DFT results

At the HSE06 level, rhombohedral barium bismuthate (uniaxial [0001] strain of -1.6%) shows a calculated Eg (direct) of 2.111 eV, a strain energy per atom of 1.780 meV per atom and a uniaxial stress σ (positive in tension) of -2.187 GPa.
According to PBEsol, MnSO4 (Cmcm) has a volume per atom of 12.0 A^3/atom. Experimentally, it has a volume of 12.09 Å³/atom (diffraction).
According to r2SCAN+rVV10 with HSE06 band edges, strontium-site lithium in tetragonal SSr₃Te₂ (I4/mmm) (Wyckoff site 2a, x = 0, y = 0, z = 0) (remark: further charges may be stable) has a (0/-1) thermodynamic transition level above the valence band edge of 0.22 eV and a (0/-1) thermodynamic transition level below the conduction band edge of 2.28 eV.
According to r2SCAN with HSE06 band edges, Al on Ge's site in Ti3GeO8 (C222) (in the growth that favours it most) has a formation energy at the VBM for charge state -1 of 2.40 eV.
At the r2SCAN level, orthorhombic Ag₄FS₂ (Cmcm) shows a volume-normalized absorption cross section of a small nanosphere in water (400–700 nm) of 9.5 μm²/μm³ and a volume-normalized absorption cross section of a small nanosphere in water (700–1350 nm) of 15 μm²/μm³.
At the LDA+U level, trigonal CoO₆PbRu (P312) shows a net magnetic moment μ of 0.09 μB per atom.
According to vdW-DF2, orthorhombic PbNb₂O₆ (lead metaniobate) (Pmma) has a calculated Eg (direct) of 2.497 eV.
At the phonons alone in r2SCAN, at 300 K level, tetragonal Be₄Co (I4/m) (spin-orbit: if heavy) shows a ρph(300 K) of 24.40 μΩ cm and an electronic mean free path ℓ at T = 300 K from r²SCAN, with any spin–orbit coupling correction included of 6.1 nm.